Laboratory data

NdInO3 (Pnma, 20 atoms per cell, powder XRD) by measurement -> unit-cell volume 270.1 Å³, or 13.50 Å³ per atom
K2OsCBr5O (Pna21, 40 atoms per cell, diffraction) by measurement -> unit-cell volume 1115 Å³, or 27.87 Å³ per atom
YbNi2B2C (body-centred tetragonal LuNi2B2C-type, I4/mmm, Z = 2, single crystal, 300 K, single-crystal X-ray diffraction) by measurement -> unit-cell volume 129.4 Å³, or 10.78 Å³ per atom
CoPt3 (Cu3Au (L1_2) type, Pm-3m, Z = 1, ordered at 700 C) by measurement -> unit-cell volume 56.23 Å³, or 14.06 Å³ per atom
Yb2Sn2Au3 (R-3m, hexagonal axes, Z = 6, 294 K, diffraction) by measurement -> unit-cell volume 923.5 Å³, or 21.99 Å³ per atom
BaBr2O6 (C2/c, 36 atoms per cell, diffraction) by measurement -> unit-cell volume 647.5 Å³, or 17.99 Å³ per atom
GdB2 (hexagonal, P6/mmm, Z = 1) by measurement -> unit-cell volume 37.5 Å³, or 12.50 Å³ per atom
MgNi2 (C36 Laves, P63/mmc, 24 atoms per cell) by measurement -> unit-cell volume 319.3 Å³, or 13.30 Å³ per atom
Be3Al2(SiO3)6 (beryl, P6/mcc, 58 atoms per cell) by measurement -> unit-cell volume 675.2 Å³, or 11.64 Å³ per atom
UB4 (tetragonal, P4/mbm, Z = 4) by measurement -> unit-cell volume 198.4 Å³, or 9.92 Å³ per atom